1. VNiPt4 [Cmmm, no. 65]: r²SCAN mean combined spin moment of each Ni atom and the polarization it induces 0.99 μ_B
2. ScAgZnAl [F-43m, no. 216]: GGA-PBEsol (remark: without LO-TO splitting) highest optical phonon frequency at Γ 241 cm⁻¹
3. film of Ni(111) on Cu(111): r²SCAN+rVV10 W_sep 4.22 J m⁻², minimum distance across the interface d_min 2.48 Å, work function difference (film minus the substrate) -0.09 eV
4. příbramite (CuSbSe2) [Pnma, no. 62], antimony interstitial: r²SCAN+rVV10 with HSE06 band edges (remark: further charges may be stable) (+3/+1) charge transition level above the VBM 0.49 eV, (+3/+1) charge transition level below the CBM 0.72 eV
5. CrP [P63/mmc]: MACE-MPA-0 (machine-learned potential) mean atomic volume 12 Å³ per atom; vs measured: CrP (Pnma): volume 12.47 Å³/atom (diffraction)
6. Ba2OSe [Pmn21, no. 31], cobalt incorporated on the barium sublattice, crystallographic site 2a located at 0, 0.07, 0: r²SCAN+rVV10 with HSE06 band edges (remark: further charges may be stable) (+2/+1) charge transition level below the CBM 2.83 eV, (+1/0) charge transition level above the VBM 0.41 eV, (+1/0) charge transition level below the CBM 2.49 eV, (0/-1) charge transition level above the VBM 1.76 eV, (0/-1) charge transition level below the CBM 1.14 eV
7. Ti2Fe3Zn [P63/mmc, no. 194]: r²SCAN resistivity–mean free path product along the worst axis 16.8 ×10⁻¹⁶ Ω m², spin polarisation of the current 25 %
8. Ca2AgN [Cmcm, no. 63]: SG4 formation energy -0.6 eV per atom
9. Pt_Ni at the NiGe(212)/Ge(001) interface, 0.78×10¹⁴ cm⁻²: r²SCAN (remark: the contact is strongly strained; an idealized interface; this method failed its lab check) impurity segregation energy (interface minus bulk NiGe) -0.19 eV
10. LaScTa2O8 [C2, no. 5], biaxially strained by -3% in the (100) plane, cell otherwise fixed: r²SCAN min. optical phonon freq. at Γ (imag. as negative) 98.94 cm⁻¹, average high-frequency dielectric constant 4.734, directionally averaged long-wavelength refractive index 2.176
11. Ba2RhIrGa6 [C2/m]: r²SCAN CIELAB lightness 78, a* -1, colour coordinate b* 0.00, C* 1
12. Ti8Ga4N [P4/mmm, no. 123]: r²SCAN net magnetic moment μ 0.0 μB/atom